monoclinic CuGeO₃ in P2₁/c was studied in DFT-r2SCAN, where its volume equals 10 Å³/atom. Experiment gives CuGeO3 (Pmma) a volume of 11.95 Å³/atom (diffraction).
Within DFT-r2SCAN, trigonal OsPtBaO₆ in P312 is found to have a volume of 15 Å³/atom.
Mg5Y3 in I4/mmm was studied in DFT-r2SCAN, where its volume equals 26 Å³/atom.
Within DFT-PBEsol, rhombohedral GeBi₂Se₂Te₂ in R3̄m (6 GPa) is found to have a volume of 25 Å³/atom.
monoclinic Fe₂SN₃ in Pm was studied in DFT-PBEsol, where its volume equals 9 Å³/atom.
Within SCAN+rVV10, Ba3N in Cmme is found to have a volume of 41 Å³/atom.
Within r2SCAN+rVV10, orthorhombic CuCaBaSb₂ in Cmc2₁ is found to have a volume of 30 Å³/atom.
Within PET-MAD-S 1.6 (machine-learned potential), hexagonal ZnS in P6₃mc (uniaxially strained by +0.75% along [11̄00]) is found to have a volume of 20 Å³/atom. Experiment gives unstrained ZnS (16-layer polytype, P63mc) a volume of 19.78 Å³/atom (diffraction).
orthorhombic MgSrBaSe₃ in Pnma was studied in r2SCAN+rVV10, where its volume equals 29 Å³/atom.
Mg3Ag5 in P4/mmm was studied in DFT-r2SCAN, where its volume equals 18 Å³/atom.
YMnO3 in P63cm was studied in rVV10, where its volume equals 13 Å³/atom. Experimentally, it has a volume of 12.49 Å³/atom (diffraction).
trigonal AlBNP in P3m1 was studied in SCAN, where its volume equals 11 Å³/atom.
Mg4In2Sn3 in P-1 was studied in DFT-r2SCAN, where its volume equals 24 Å³/atom.
rhombohedral MgTe in R3̄m was studied in r2SCAN+rVV10, where its volume equals 37 Å³/atom. In the lab, MgTe (P63mc) shows a volume of 33.00 Å³/atom (diffraction).
orthorhombic Ga₂AsSb in Fdd2 (I4̄ ordered phase) was studied in SevenNet-0 (machine-learned potential), where its volume equals 27 Å³/atom.
Within DFT-PBEsol, tetragonal In₂SrSe₄ in I422 is found to have a volume of 28 Å³/atom.
Within r2SCAN+rVV10, tetragonal Ca₄LiNaSb₂O₂ in P4/mmm is found to have a volume of 20 Å³/atom.
Within DFT-r2SCAN, BaRh3In2 in P6/mmm is found to have a volume of 21 Å³/atom.
tetragonal MgSiTe₅ in I4̄ was studied in r2SCAN+rVV10, where its volume equals 32 Å³/atom.
Y2PtSi in P21/m was studied in DFT-r2SCAN, where its volume equals 23 Å³/atom.
Within DFT-r2SCAN, BaCa2Ag2 in I4/mmm is found to have a volume of 34 Å³/atom.
Within DFT (LDA), triclinic AlAsS₃Se in P1 is found to have a volume of 23 Å³/atom.
monoclinic RuW₇ in C2/m was studied in SevenNet-0 (machine-learned potential), where its volume equals 16 Å³/atom.
Within r2SCAN+rVV10, monoclinic InRb₃Se₃ in C2/m is found to have a volume of 37 Å³/atom.
Within DFT-r2SCAN, V2Mn3Ge2 in R3m is found to have a volume of 15 Å³/atom.
Within DFT-r2SCAN, Sr6N3HCl2 in P-3m1 is found to have a volume of 22 Å³/atom.
Within r2SCAN+D4, monoclinic GaAlS₂Te in Cc is found to have a volume of 25 Å³/atom.
Within DFT-r2SCAN, Ti6Si2S in P-62m is found to have a volume of 15 Å³/atom.
orthorhombic Ba₁₆CsO₁₆ in Cmmm was studied in r2SCAN+rVV10, where its volume equals 26 Å³/atom.
monoclinic SnO₂ in C2/m was studied in DFT-r2SCAN, where its volume equals 12 Å³/atom. When SnO2 (P42/mnm) is measured, the volume is 11.92 Å³/atom (diffraction).
Within EAM (force field), monoclinic Ni₈Pt₂Co in C2/m is found to have a volume of 11 Å³/atom.
orthorhombic Mo₁₄VTi in Cmmm was studied in DFT-r2SCAN, where its volume equals 15 Å³/atom.